{"formula": "trigonal BiGeTe3", "sg": "P-31m", "xc": "HSE06 hybrid DFT", "calculated smallest direct gap [eV]": 0.76}
{"formula": "tetragonal Li4WO5", "sg": "I4", "xc": "r2SCANh", "calculated smallest direct gap [eV]": 4.71, "calculated E_g^SOC [eV]": 4.55, "density ρ [g/cm^3]": 5.52, "E_compound − E_competing phases [meV/atom]": 31, "experimental value": "Li4WO5 (P-1): band gap 4.12 eV (powder, UV-Vis diffuse reflectance)"}